| compound | symmetry | system | method | remark | result | experimental value |
|---|---|---|---|---|---|---|
| CoPtRh2 | I-4m2, tetragonal | - | DFT-PBEsol | - | volume 13.2 Å³/atom | - |
| CuGaSeTe | I212121, orthorhombic | - | HISS | - | computed band gap by HISS 1.61 eV; computed excess of the least direct gap over the band gap by HISS 0.00 eV | CuGaSeTe (I-42d): band gap = 1.5 eV (film, optical transmittance and reflectance) |
| C15 Co2Ta | Fd-3m, cubic | dilute Au solute | DFT-r2SCAN | it replaces Ta; with a chemical potential of -0.41 eV for the replaced atom | heat of solution from its element -0.30 eV | - |
| Sc3NiAl2 | P4/mmm | - | DFT-r2SCAN | - | shear modulus 36.1 GPa; Young's modulus 95.3 GPa; Poisson ratio 0.32; density 3.79 g/cm³; hydrostatic bulk modulus 86.4 GPa; universal anisotropy index 8.4 | - |
| AgBa4 | Pm-3m, cubic | - | DFT-r2SCAN | - | wavelength (dip in reflectance) 550 nm; reflectance (dip in reflectance) 52 % | - |
| TiMo2GaC2 | P63/mmc | - | DFT-r2SCAN | - | volume 12.0 Å³/atom | - |
| GeS2Sr2Te2 | P21/m, monoclinic | - | r2SCAN+SOC | The undoped crystal's own electrons and holes change the coefficient by 10 μV/K or more up to 10¹⁸ per cm³ at 600 K and up to 10¹⁹ at 900 K, and the second set's often at heavier doping and lower temperature too. Those values hang on the gap, and on giving electrons and holes the same relaxation time. r2SCAN usually makes a gap too narrow. HSE06 gives these bands a gap of 0.99 eV | undoped Seebeck coefficient (best conducting, 300 K) -803 μV/K; undoped Seebeck coefficient (best conducting, 600 K) -504 μV/K; undoped Seebeck coefficient (best conducting, 900 K) -401 μV/K; undoped Seebeck coefficient (second, 300 K) 646 μV/K; undoped Seebeck coefficient (second, 600 K) 346 μV/K; undoped Seebeck coefficient (second, 900 K) 244 μV/K | - |
| IrNp3O12Rb2 | R-3m, rhombohedral | - | DFT-r2SCAN | - | spin polarisation at Fermi level 100 % | - |
| magnesium orthosilicate (Mg2SiO4) | Fddd, orthorhombic | In-for-Si substitution (InSi), 1 out of 4 | DFT-r2SCAN | - | net spin moment of the cell 1 μB; largest spin moment on one atom 0.140 μB | - |
| InAl11O17 | P63/mmc | - | r2SCAN, quasi-harmonic to first order | - | mean linear thermal expansion at 300 K by r2SCAN 5.5 10⁻⁶/K; mean linear thermal expansion from 300 to 1000 K by r2SCAN 7.3 10⁻⁶/K; mean Grüneisen parameter at 300 K by r2SCAN 1.08; thermal pressure coefficient at 300 K by r2SCAN 2.71 MPa/K | - |
| Br6GeHgNa2 | R3, rhombohedral | - | r2SCAN+rVV10 | - | distance to the next valence band 0.81 eV | - |
| Al8CdS16Zn3 | R3m, rhombohedral | - | DFT-r2SCAN | - | nearest neighbours (Zn–S) 2.31 Å; nearest neighbours (Al–S) 2.39 Å; nearest neighbours (Cd–S) 2.45 Å | - |
| Au3CuMg4 | R-3m, rhombohedral | - | DFT-r2SCAN | - | formation energy -0.48 eV/atom | - |
| Cu2Pt3 | R-3m, rhombohedral | - | DFT-r2SCAN | - | permittivity at 633 nm (ε1) -14; permittivity at 633 nm (ε2) 17 | - |
| NbPtRuTa | Pmmm, orthorhombic | - | DFT-r2SCAN | - | unscreened plasma energy of free electrons 7.10 eV; least unscreened plasma energy over polarisations 6.93 eV; lowest plasmon 13.45 eV; sunlight absorbed by an opaque piece 36 %; daylight through a 10 nm film 14 %; width of hyperbolic range 0.00 eV | - |
| magnesium sulfide (MgS) | R3m, rhombohedral | at a temperature of 600 K | DFT-r2SCAN | - | lattice thermal conductivity (a) 14 W/(m K); lattice thermal conductivity (b) 14 W/(m K); lattice thermal conductivity (c) 12 W/(m K) | - |